| Compound | Symmetry | System | Functional | Atomic volume [Å^3/atom] | measured |
|---|---|---|---|---|---|
| cesium tetraiodoferrate(III) | P2₁/c | - | r2SCAN+U+rVV10 | 43.1 | volume = 43.56 Å³/atom (diffraction) |
| HgZnGe₂P₄ | I-42m | - | HSE06 | 21.2 | - |
| SC16 GaAs | Pa-3 | +0.75% biaxial strain in the (111) plane | CHGNet 0.3.0+D3(BJ) (machine-learned potential) | 20.7 | unstrained GaAs (F-43m): volume = 22.59 Å³/atom (diffraction) |
| PdPt₇Ge₂ | Cm | - | optB88-vdW | 16.7 | - |
| RbPuCl₅ | C2/c | - | r2SCAN+rVV10 | 30.3 | - |
| rock-salt CaTe | Fm-3m | - | r2SCAN | 32.5 | volume = 31.93 Å³/atom (diffraction) |
| KNa₄CuO₂Se | P4/mmm | uniaxially strained by +1.5% along [001] | PBEsol | 20.8 | - |
| TaNbN | Cm | - | r2SCAN | 13.4 | - |